Simulation summary

MoTiGe2 (#99)
functional: PET-MAD-S 1.6 (machine-learned potential)
shear modulus (Hill average): 86.15 GPa
Young's modulus (Hill average): 215.5 GPa
elastic constant C11: 250.9 GPa
elastic constant C12: 73.39 GPa
elastic constant C13: 79.13 GPa
elastic constant C33: 346.7 GPa

Mn7Ge3 (#139)
functional: r²SCAN
volume: 14 Å³/atom

BeF2 (Fm-3m)
functional: PBEsol
energy relative to the P3121 structure: 834.2 meV/atom

C54 TiSi2 (#70), -0.75% uniaxial strain along [010]
functional: PBEsol
volume: 14 Å³/atom
measured: unstrained TiSi2 (Fddd): volume 14.14 Å³/atom (diffraction)

Li3P2 (#166)
functional: PBEsol
density: 1.87 g/cm³
states at Fermi level: 0.27 per eV per atom

BiI3 (#162)
functional: r2SCAN+rVV10
density: 5.69 g/cm³
cohesive energy: 2.24 eV/atom
measured: BiI3 (R-3): density 5.64 g/cm³ (printed as specific gravity), cohesive energy 1.62 eV per atom (heats of formation)

ZnCaAsF (#129), temperature: 300
functional: r2SCAN+rVV10
share of the heat-carrying phonons' scattering that is by four-phonon collisions at 300 K by the Boltzmann equation in r2SCAN: 9 %
free path beyond which half of the heat is carried at 300 K by the Boltzmann equation in r2SCAN: 14.5 nm

fluorite CdF2 (Fm-3m), +0.8% biaxial strain in the (001) plane
functional: PBEsol
volume: 13 Å³/atom
measured: unstrained CdF2 (Fm-3m): volume 13.03 Å³/atom (diffraction)

SrB2S4 (#97), temperature: 300
functional: Boltzmann equation in PET-MAD, on a structure that the potential relaxed and DFT didn't
share of the lattice thermal conductivity that is tunnelling between modes at 300 K by the Boltzmann equation in a learned potential: 3 %
share of the heat-carrying phonons' scattering that is by four-phonon collisions at 300 K by the Boltzmann equation in a learned potential: 6 %
free path beyond which half of the heat is carried at 300 K by the Boltzmann equation in a learned potential: 19.4 nm

SnAuPdLaGe (#129)
functional: PBE
net magnetic moment: 0.0 μB/atom

NaIn (Fd-3m), +2.4% biaxial strain in the (001) plane
functional: MACE-MPA-0 (machine-learned potential)
lowest optical phonon at the zone centre (negative if imaginary): 86.71 cm⁻¹

NbRuGa2 (I-4m2)
functional: PET-OMat-S (machine-learned potential)
lowest optical phonon at the zone centre (negative if imaginary): 98.35 cm⁻¹